[r²SCAN with HSE06's shift] a-Se-Ge-Sb (32 at.% Ge and 32 at.% Sb, balance Se) (remark: a learned potential made the glass): refractive index at 1550 nm = 4.546
[PBEsol with its own U and V] iseite (Mn₂Mo₃O₈), on the r2SCAN+U structure: spin moment of Mn = 4.20 μB [lab value: ordered moment = 4.2 μB (for Mn, 2 K, neutron powder diffraction)]